monoclinic LiSbP2Se6 (space group P21); r2SCAN+rVV10; density 4.43 g/cc; energy relative to competing phases 34 meV per atom; E<sub>coh</sub> 3.14 eV per atom
w-BN (space group P63mc); HSE06 hybrid DFT; calculated direct gap E<sub>g</sub>,dir 9.969 eV; vs experiment: BN (hexagonal (h-BN), P63/mmc): smallest direct gap 6.45 eV (film, doped, 300 K, photocurrent excitation spectroscopy)
Li<sub>2</sub>CuHfO<sub>4</sub> (space group I-4m2); r2SCAN meta-GGA; net spin moment 0.00 μB per atom
Cs<sub>2</sub>NbSn<sub>5</sub> (space group Cmcm); r2SCAN meta-GGA; ΔH<sub>f</sub> -0.20 eV per atom
reidite (zirconium(IV) silicate); HSE06@PBE; calculated VBM–CBM gap 6.44 eV; vs experiment: ZrSiO4 (phase not stated): band gap 6.5 eV (approximate)
wurtzite cadmium(II) telluride, at 4.5 GPa; rev-vdW-DF2; average volume per atom 32.9 Å3/atom; vs experiment: CdTe (F-43m) at ambient pressure: volume 34.01 Å³/atom (diffraction)
KVTcO<sub>5</sub> (space group C2/c); r2SCAN meta-GGA; ΔH<sub>f</sub> -2.20 eV per atom
PbGeTeO6 (space group P312); HSE06 hybrid DFT; calculated smallest direct band-gap energy E<sub>g</sub>,dir 4.02 eV; density 6.76 g/cc; energy relative to competing phases -61 meV per atom